| formula | symmetry | case | functional | remark | cell volume per atom [A^3/atom] | experiment |
|---|---|---|---|---|---|---|
| CClN | Imm2 | - | DFT (LDA) | - | 19.3 | CClN (Pmmn): volume = 21.63 Å³/atom (diffraction) |
| LiMo2O6 | R3 | - | r2SCAN+rVV10 | - | 11.1 | - |
| Ba2AuZn3 | Fmmm | - | DFT-r2SCAN | - | 28.0 | - |
| NaLi2PuBr6 | R3 | - | r2SCAN+rVV10 | - | 27.6 | - |
| Mn3TaO8 | Immm | - | DFT-HSE06 | - | 10.1 | - |
| Cs2Li4Br5Cl | I-42m | at 0.5 GPa | DFT-r2SCAN | - | 28.5 | - |
| Ta4Zn5 | I4/mmm | - | DFT-r2SCAN | - | 15.9 | - |
| GeS2 | Cc | - | r2SCAN+rVV10 | - | 24.6 | GeS2 (I-42d): volume = 22.88 Å³/atom (diffraction) |
| TlBiO3 | R-3 | - | DFT-r2SCAN | - | 19.3 | - |
| corundum-type Co4Nb2O9 | - | - | PBE+U | - | 11.3 | volume = 10.93 Å³/atom (297 K, diffraction) |
| FeGaO3 (gallium iron oxide) | P63/mmc | - | CHGNet 0.3.0 (machine-learned potential) | not the ground state | 10.8 | - |
| BaEu2ZnO5 | Pnma | - | HSEsol | - | 14.0 | volume = 14.48 Å³/atom (diffraction) |
| YSc3Cu4 | P4/mmm | - | DFT-r2SCAN | - | 17.9 | - |
| PbH2 (lead(II) hydride) | P4/nmm | - | r2SCAN+rVV10 | - | 20.0 | - |
| Sr2Ir4CuSb3 | P-4m2 | - | DFT-PBEsol | - | 20.5 | - |
| Au2Al | P63/mmc | - | BEEF-vdW | - | 17.4 | - |